r²SCAN predicts that YWO4Br [P-1] has a B/G of 2.18, a vl of 3.99 km s⁻¹, a shear-wave speed cs of 2.13 km s⁻¹, a Debye sound velocity vD of 2.38 km s⁻¹, a ΘD of 270 K and an amorphous limit of the lattice thermal conductivity of 0.67 W/mK. When HfW2O8 (P213) is measured, the bulk modulus is 69 GPa (α, 298 K). r2SCAN+U predicts that HfW2O8 [P213] has a compression modulus of 103 GPa. GGA-PBEsol gives B3AlP3As [No. 38] (at 1.5 GPa) a min. optical phonon freq. at Γ (imag. as negative) of 45.83 1/cm. r2SCAN+rVV10 predicts that AgCuPSe4 [No. 82] has a volume per atom of 24.3 Å³/atom. SevenNet-l3i5 (machine-learned potential) gives NaRuF6 [No. 148] (remark: doubtful: it relaxed to a cell whose proportions differ from the given one's by over 8%) a formation energy of -2.11 eV atom⁻¹. r²SCAN predicts that BaSeF6 [R-3m] (remark: has imaginary modes) has a softest phonon mode frequency (negative if unstable) of -143 1/cm and a high-frequency edge of the phonon DOS of 557 1/cm. a photovoltaic cell's simulation (drift-diffusion, with HSE06's gap and AMSET on r2SCAN's bands) predicts that MgZnGe2As4 [No. 82] (light: sun, lifetime: 1, gap: HSE06, bands: semilocal) has a PCE under solar illumination of 16.1 %, a Voc (solar illumination) of 0.57 V, a short-circuit current per unit incident power under solar illumination of 383 mA/W and a J–V curve fill factor under solar irradiation of 74 %. Boltzmann equation in r2SCAN gives MgGa2SiN4 [Pmn21] (temperature: 300, grain: 20) an average κL at 300 K (BTE, r2SCAN) of 74.52 W/mK, a worst-direction phonon thermal conductivity kph at 300 K (Boltzmann transport, r2SCAN) of 69.15 W/mK, a κph anisotropy ratio (max/min, 300 K, r2SCAN-BTE) of 1.14, a ⟨Γ/ω⟩ (phonon BTE, r2SCAN, 300 K) of 0.41 %, a Wigner coherence term as a fraction of the total lattice thermal conductivity at 300 K (r2SCAN, Boltzmann transport) of 0.26 % and a mean phonon thermal conductivity κph at 300 K and 20 nm grain size calculated with the r2SCAN functional of 8.5 W/mK. r2SCAN+rVV10 predicts that NaScSe [No. 129] has a magnetization M of 0.00 μ_B/atom. r2SCAN+rVV10 with HSE06 band edges predicts that P-4m2 InGaP2(100) [zincblende (110)] on top of I4/mmm Na2HgO2(001), fit 2 has a valence band offset Ev(InGaP2) − Ev(Na2HgO2) of 1.53 eV and a conduction band offset Ec(InGaP2) − Ec(Na2HgO2) of 0.515 eV. r2SCAN, with independent particles gives GaRuO4 [No. 65] (gap: HSE06, wavelength: 332, period: 134, width: 40, height: 201) a n_film(332 nm) of 2.03 and a k_film(332 nm) of 0.70. r²SCAN predicts that Y6C2N [C2/m] (+3% biaxial strain in the (010) plane) has a volume per atom of 23.4 Å³/atom. When ZrAl3 (I4/mmm) is measured, the volume is 17.34 Å³/atom (diffraction). r²SCAN gives tetragonal zirconium trialuminide a volume per atom of 17.2 Å³/atom. r²SCAN predicts that the TaNi (0001) surface [No. 166] (remark: on the TaNi side of (0001), C next to Ta, H to Ni and Ta) has a r2SCAN E_act for CH4_ads dissociation of 0.59 eV, a dissociative adsorption barrier of gas-phase CH4 (r2SCAN) of 0.333 eV, a r2SCAN energy of CH4 fragments coadsorbed on neighboring sites of -0.67 eV and a transition-state energy ETS for dissociative adsorption of CH4 (r²SCAN) of 0.33 eV. PBEsol+DMFT predicts that AgCr4NiSe8 [F-43m] has a largest paramagnetic-state d-shell local moment at long times of 3.044 μ_B and a largest equal-time local magnetic moment of any d shell of 3.301 μ_B. r2SCAN+rVV10 with HSE06 band edges gives GaS on SnSb2Te4 (remark: this method failed a lab check: barrier for holes) a valence band offset Ev(SnSb2Te4) − Ev(GaS) of 1.792 eV.